DFT results

| formula | symmetry | case | observed | functional | result |
|---|---|---|---|---|---|
| HfVCAs | P3̄m1 | - | - | DFT-r2SCAN | energy above hull (E_hull) 53 meV per atom; E_coh 6.21 eV/atom; total DOS at the Fermi energy 0.25 per eV per atom; band-structure Sommerfeld coefficient γ_band 2.32 mJ/(mol K²); density ρ 9.59 g/cm^3; DFT+SOC formation energy -0.832 eV/atom |
| Sb₂Si₃O₉ | P6₃/m | - | - | r2SCAN+rVV10 | Cv(50 K) 42 J/(mol K); Cv(100 K) 99 J/(mol K); Cv(200 K) 181 J/(mol K); Cv(298 K) 232 J/(mol K); Cv(600 K) 304 J/(mol K); Cv(1000 K) 330 J/(mol K) |
| V3ZnN2 | P63/mmc | - | - | PBEsol+DMFT | electronic heat capacity coefficient 11.964 mJ/(mol K²) |
| Ta₄RuCo₇ | P2/m | - | - | PBEsol+DMFT | electronic heat capacity coefficient 60.01 mJ/(mol K²) |
| cubic NbC | - | - | heat capacity = 8.88 cal/(mol K) (298 K) | r2SCAN, quasi-harmonic to first order, at constant pressure, with the electrons' part, if any | constant-pressure heat capacity Cp at 300 K computed with the r2SCAN functional 38.4 J/(mol K) |
| RhSn₂ | Fm3̄m | - | - | PET-OMAD-S (machine-learned potential) | lowest optical phonon frequency at Γ (imaginary shown as negative) 143.6 1/cm; directionally averaged linear coefficient of thermal expansion (CTE) at 300 K 12.84 10⁻⁶/K; average Grüneisen parameter at 300 K 2.037; CP(T = 300 K) 74.13 J/(mol K); entropy at 298.15 K 118.89 J/(mol K) |
| La₂Co₂NiPt | Pmma | Pmma configuration, 100% heteroatomic pairs | - | PBEsol+DMFT | electronic heat capacity coefficient 29.748 mJ/(mol K²) |
| Sc₄NiAg₃ | P4/mmm | - | - | DFT-r2SCAN | energy above hull (E_hull) 11 meV per atom; E_coh 3.98 eV/atom; total DOS at the Fermi energy 0.72 per eV per atom; band-structure Sommerfeld coefficient γ_band 13.52 mJ/(mol K²); density ρ 6.21 g/cm^3 |
| Sr₃Ag₄Zn₄ | Immm | - | - | DFT-r2SCAN | energy above hull (E_hull) 34 meV per atom; E_coh 2.31 eV/atom; total DOS at the Fermi energy 0.50 per eV per atom; band-structure Sommerfeld coefficient γ_band 13.0 mJ/(mol K²); density ρ 6.00 g/cm^3 |
| Ru₃Ag₂NiAl₂ | P4/mmm | same cell size and shape as Ru₃Ir₂NiAl₂ | - | PBEsol+DMFT | electronic heat capacity coefficient 34.968 mJ/(mol K²) |
| ZrNiGa | P6̄2c | double counting: fixed, bands: r2scan, kelvin: 600 | - | r2SCAN+DMFT at 600 K with a fixed double counting | proportion of states on the magnetic ions at the poorer edge of the DMFT band gap, defined as 0 if the gap is absent or set by a broad band 0.00 %; electronic heat capacity coefficient by DMFT 2.79 mJ/(mol K²) |
| La₂Cu₃ZnGe₄ | P4̄m2 | - | - | DFT-r2SCAN | energy above hull (E_hull) 5 meV per atom; E_coh 4.23 eV/atom; total DOS at the Fermi energy 0.28 per eV per atom; band-structure Sommerfeld coefficient γ_band 6.5 mJ/(mol K²); density ρ 7.44 g/cm^3 |
| Ba₃RhN₃ | P6₃/m | - | - | DFT-r2SCAN | energy above hull (E_hull) 82 meV per atom; E_coh 4.25 eV/atom; total DOS at the Fermi energy 0.48 per eV per atom; band-structure Sommerfeld coefficient γ_band 7.84 mJ/(mol K²); density ρ 5.84 g/cm^3 |
| Nb8Ir | Fmmm | - | - | PBEsol+DMFT | electronic heat capacity coefficient 19.890 mJ/(mol K²) |
| LaCu₂GaGe | P4/nmm | - | - | DFT-r2SCAN | energy above hull (E_hull) 0.0 meV per atom; E_coh 4.26 eV/atom; total DOS at the Fermi energy 0.40 per eV per atom; band-structure Sommerfeld coefficient γ_band 4.65 mJ/(mol K²); density ρ 7.50 g/cm^3 |
| Zn2Ti3O8 | P-4 | - | - | r2SCAN, harmonic, at constant volume | isochoric heat capacity at 298 K from r2SCAN harmonic lattice dynamics 239 J/(mol K) |
| rock-salt LaP | - | - | heat capacity = 44.36 J/(mol K) (single crystal, 300 K, relaxation calorimetry) | PET-OMAD-S (machine-learned potential) | directionally averaged linear coefficient of thermal expansion (CTE) at 300 K 16.39 10⁻⁶/K; average Grüneisen parameter at 300 K 2.285; CP(T = 300 K) 49.52 J/(mol K); entropy at 298.15 K 77.02 J/(mol K) |
| ordered Ge₀.₂Si₀.₈C | I4̄ | - | - | DFT-r2SCAN | lowest optical phonon frequency at Γ (imaginary shown as negative) 289.8 1/cm; directionally averaged linear coefficient of thermal expansion (CTE) at 300 K 2.530 10⁻⁶/K; average Grüneisen parameter at 300 K 0.766; CP(T = 300 K) 27.86 J/(mol K); entropy at 298.15 K 18.286 J/(mol K) |
| cubic Sm₂O₃ | - | - | standard entropy = 144.8 J/(mol K) (cubic C-type, 298.15 K) | DFT-r2SCAN | vibrational entropy at 50 K 8.5 J/(mol K); vibrational entropy at 100 K 30.5 J/(mol K); vibrational entropy at 200 K 77.0 J/(mol K); vibrational entropy at 298 K 115.0 J/(mol K); vibrational entropy at 600 K 193.5 J/(mol K); vibrational entropy at 1000 K 255.5 J/(mol K) |
| Ca₂RhIn₆ | P3̄m1 | - | - | DFT-r2SCAN | energy above hull (E_hull) 102 meV per atom; E_coh 3.11 eV/atom; total DOS at the Fermi energy 0.52 per eV per atom; band-structure Sommerfeld coefficient γ_band 10.98 mJ/(mol K²); density ρ 6.58 g/cm^3 |
| ordered ScMg₀.₂₅Zn₀.₇₅ | P4/mmm | - | - | DFT-r2SCAN | energy above hull (E_hull) 4 meV per atom; E_coh 3.09 eV/atom; total DOS at the Fermi energy 0.80 per eV per atom; band-structure Sommerfeld coefficient γ_band 3.78 mJ/(mol K²); density ρ 4.21 g/cm^3 |
| Y₃Mg₇ | C2/m | - | - | DFT-r2SCAN | energy above hull (E_hull) 30 meV per atom; E_coh 2.51 eV/atom; total DOS at the Fermi energy 0.67 per eV per atom; band-structure Sommerfeld coefficient γ_band 15.8 mJ/(mol K²); density ρ 2.83 g/cm^3 |
| CoPd | - | (0001) film, about 8 Å thick ({111} on the underlying cubic axes) | - | PBEsol+DMFT | electronic heat capacity coefficient 52.82 mJ/(mol K²) |
| In₂GaAs₃ | I4̄m2 | - | - | r2SCAN+rVV10 | Cv(50 K) 50.4 J/(mol K); Cv(100 K) 97.8 J/(mol K); Cv(200 K) 132.0 J/(mol K); Cv(298 K) 141.6 J/(mol K); Cv(600 K) 147.6 J/(mol K); Cv(1000 K) 148.8 J/(mol K) |